We ran PET-OMat-S+D3(BJ) (machine-learned potential) on HSF (P2_12_12_1) and found that its volume is 12.2 Å³ per atom. We ran r2SCAN+U on Mn2InO4 (I41/amd) and found that its volume is 12.2 Å³ per atom. We ran r2SCAN+rVV10 on Mn3Po2Te (Pmmn) and found that its volume is 30.0 Å³ per atom. We ran GGA-PBEsol on SnCa3Se4 (P4/mmm) (under an applied pressure of 0.5 GPa) and found that its volume is 25.5 Å³ per atom. When Ag2GeS2Te (Imm2) is calculated with r²SCAN, the volume is 25.3 Å³ per atom. When HgPbI2 (R3m) is calculated with r2SCAN+rVV10, the volume is 41.7 Å³ per atom. We ran r2SCAN+rVV10 on Cd2Si2AsP3 (C2) and found that its volume is 21.7 Å³ per atom. We ran r2SCAN+U on CoMgSi2O6 (C2/c) and found that its volume is 10.2 Å³ per atom. When PuNpCa2P4 (P2/m) is calculated with r²SCAN, the volume is 24.0 Å³ per atom. Experimentally, Hg3Te2Br2 (I213) has a volume of 31.01 Å³/atom (diffraction). When Hg3Te2Br2 (I2_13) is calculated with r2SCAN+rVV10, the volume is 31.3 Å³ per atom. When Mg2Ag9Zn (P4/mmm) is calculated with r²SCAN, the volume is 17.1 Å³ per atom. When InNb2Ta (P2/c) (2:2 superlattice) is calculated with HSE, the volume is 19.5 Å³ per atom. We ran r²SCAN on EuRa6Cl2F12 (P-6) and found that its volume is 20.6 Å³ per atom. We ran r²SCAN on Pt3Pd9Sr (C2/m) and found that its volume is 16.8 Å³ per atom. We ran PET-MAD-S 1.6 (machine-learned potential) on epsilon-FeSi and found that its volume is 10.7 Å³ per atom. When UCdBa2O6 (C2/m) is calculated with r²SCAN, the volume is 16.1 Å³ per atom.